Laboratory data

## Pd3Pb (Pm-3m, Z = 1, diffraction)
Experimental results
conventional cell volume: 64.65 Å³

## Na4Fe2P3O12 (R-3c, hexagonal axes, 126 atoms per cell, 293 K, diffraction)
Experimental results
conventional cell volume: 1478 Å³

## SmSF (PbFCl type, P4/nmm, Z = 2, X-ray powder diffraction)
Experimental results
conventional cell volume: 103 Å³

## CuS (Cmcm, 24 atoms per cell, 8 K, diffraction)
Experimental results
conventional cell volume: 401 Å³

## Hf (hcp, P63/mmc, 2 atoms per cell)
Experimental results
conventional cell volume: 44.69 Å³

## Cr5Si3B (Mn5Si3 type (D88), P63/mcm, Z = 2)
Experimental results
conventional cell volume: 204.2 Å³

## EuCuBi (hexagonal ZrBeSi-type, P63/mmc, Z = 2, single crystal, 180 K, single-crystal X-ray diffraction)
Experimental results
conventional cell volume: 156.8 Å³

## Rb2S (C1 (fluorite type), Fm-3m, 12 atoms per cell)
Experimental results
conventional cell volume: 451.2 Å³

## RbVH4O2F4 (C2/c, Z = 4, diffraction)
Experimental results
conventional cell volume: 571.1 Å³

## InFe2CuSe4 (I-42m, Z = 2, powder X-ray diffraction)
Experimental results
conventional cell volume: 382.6 Å³

## HoPo (Fm-3m, Z = 4, diffraction)
Experimental results
conventional cell volume: 238.3 Å³

## NiO (rock salt, Fm-3m, 8 atoms per cell, ceramic, 300 K, synchrotron XRD)
Experimental results
conventional cell volume: 73.04 Å³

## Cs2CrF6 (cubic, Fm-3m, 36 atoms per cell)
Experimental results
conventional cell volume: 730 Å³

## HfRh3 (Cu3Au type, Pm-3m, Z = 1)
Experimental results
conventional cell volume: 60.05 Å³

## C5H6O4S3 (C2/c, Z = 4, 293 K, diffraction)
Experimental results
conventional cell volume: 851.7 Å³

## Tm15S22 (C2/m, 74 atoms per cell, diffraction)
Experimental results
conventional cell volume: 1631 Å³

## BaP2Ir2 (I4/mmm, Z = 2, diffraction)
Experimental results
conventional cell volume: 195.8 Å³

## EuBS3O12 (C2/c, 136 atoms per cell, 300 K, diffraction)
Experimental results
conventional cell volume: 1721 Å³

## Na3P (Na3As type, P63/mmc, 8 atoms per cell)
Experimental results
conventional cell volume: 190.1 Å³

## Ba2NiWO6 (Fm-3m, 40 atoms per cell, polycrystal, powder X-ray diffraction)
Experimental results
conventional cell volume: 526.5 Å³

## B (alpha-rhombohedral, R-3m, hexagonal axes, 36 atoms per cell, single crystal, 90 K, hexagonal setting, single-crystal X-ray diffraction)
Experimental results
conventional cell volume: 262.3 Å³

## Ag3SbS3 (pyrargyrite, proustite type, R3c, hexagonal axes, 42 atoms per cell)
Experimental results
conventional cell volume: 920.4 Å³

## BaNaP3H3N3O6 (C2/m, 68 atoms per cell, diffraction)
Experimental results
conventional cell volume: 801 Å³

## Tl2CrO4 (C2/m, 56 atoms per cell, 292 K, diffraction)
Experimental results
conventional cell volume: 999.1 Å³